compound  space group  case  functional  result  experimental value
wurtzite CdS  -  under 1.5 GPa  PET-OMAD-S (machine-learned potential)  elastic constant C44 13.18 GPa; Poisson's ratio (Hill average) 0.394; longitudinal speed of sound in a polycrystal 4.188 km/s; transverse speed of sound in a polycrystal 1.751 km/s; elastic Debye temperature 203.9 K  CdS (P63mc) at ambient pressure: transverse speed of sound 1.8 km/s (300 K); CdS (hexagonal, P63mc) at ambient pressure: C44 14.9 GPa (single crystal, constant electric field), Poisson's ratio 0.38 (293 K, polycrystal average from single-crystal data); CdS (hexagonal, point group 6mm, P63mc) at ambient pressure: longitudinal speed of sound 4500 m/s (single crystal, extensional mode); CdS (wurtzite, P63mc) at ambient pressure: Debye temperature 220 K
chalcopyrite AgGaS2  #122  -  GGA-PBEsol  elastic constant C44 26.94 GPa; Poisson's ratio (Hill average) 0.363; longitudinal speed of sound in a polycrystal 4.606 km/s; transverse speed of sound in a polycrystal 2.137 km/s; elastic Debye temperature 260.0 K  C44 24.1 GPa (tetragonal, single crystal, 298 K), Poisson's ratio 0.37, Debye temperature 255 K
AuLi2Sn  #216  -  GGA-PBEsol  elastic constant C44 53.35 GPa; Poisson's ratio (Hill average) 0.310  -
AgAuIn  #216  -  GGA-PBEsol  elastic constant C44 1.89 GPa; Drude plasma energy (mean over directions) 8.060 eV; resistivity times mean free path, ρλ (mean over directions) 9.165 10⁻¹⁶ Ω m²; Poisson's ratio (Hill average) 0.491; longitudinal speed of sound in a polycrystal 2.905 km/s; transverse speed of sound in a polycrystal 0.395 km/s  -